Simulation summary

Q: What does optPBE-vdW give for CoInMn2 (No. 216) ((111) plane strained biaxially by -0.5%) (remark: not the ground state)?
A: The magnetic moment per atom is 1.96 μ_B/atom.
Experimentally, unstrained CoInMn2 (F-43m) has a saturation moment per atom of 0.475 μB (polycrystal, 5 K, SQUID).

Task: estimate the r2SCAN+U result for F6SnVZn (No. 163).
Answer: magnetic moment per atom 0.33 μ_B/atom

Q: What does r²SCAN give for Au3Y (No. 59)?
A: The magnetic moment per atom is 0.00 μ_B/atom.

Task: estimate the r²SCAN result for gamma-O7Si2Y2 (No. 14).
Answer: magnetic moment per atom 0.00 μ_B/atom

Task: estimate the HSE06 result for Cd2Ni3Pt3 (No. 47) (FM spin arrangement).
Answer: magnetic moment per atom 0.35 μ_B/atom

Task: estimate the r²SCAN result for Fe5Ni6Si (No. 12).
Answer: magnetic moment per atom 1.49 μ_B/atom

Q: What does r²SCAN give for SiTeS (Pbcm)?
A: The magnetic moment per atom is 0.00 μ_B/atom.

Task: estimate the HSEsol result for As2CrMn (No. 31) ((100) plane strained biaxially by +0.5%) (remark: doubtful: it relaxed to a cell whose proportions differ from the given one's by over 8%).
Answer: magnetic moment per atom 1.75 μ_B/atom

Task: estimate the r2SCAN+U result for Fe4KMnO8 (No. 14).
Answer: magnetic moment per atom 0.00 μ_B/atom

Task: estimate the r2SCAN+U result for CrCsF3 (No. 140).
Answer: magnetic moment per atom 0.00 μ_B/atom

Q: What does r2SCAN+U give for LiLa2MnO6 (R-3)?
A: The magnetic moment per atom is 0.20 μ_B/atom.

Q: What does r²SCAN give for F6MgRe (No. 148) (external pressure of 10 GPa)?
A: The magnetic moment per atom is 0.38 μ_B/atom.

Q: What does r2SCAN+rVV10 give for Br12La7Mn (No. 2)?
A: The magnetic moment per atom is 0.04 μ_B/atom.

Q: What does PBEsol give for Co2GeLaSb (No. 129)?
A: The magnetic moment per atom is 0.11 μ_B/atom.

Task: estimate the r²SCAN result for Am2O6Th (No. 164).
Answer: magnetic moment per atom 1.11 μ_B/atom

Task: estimate the r²SCAN result for Ir2NaSi2 (No. 127).
Answer: magnetic moment per atom 0.00 μ_B/atom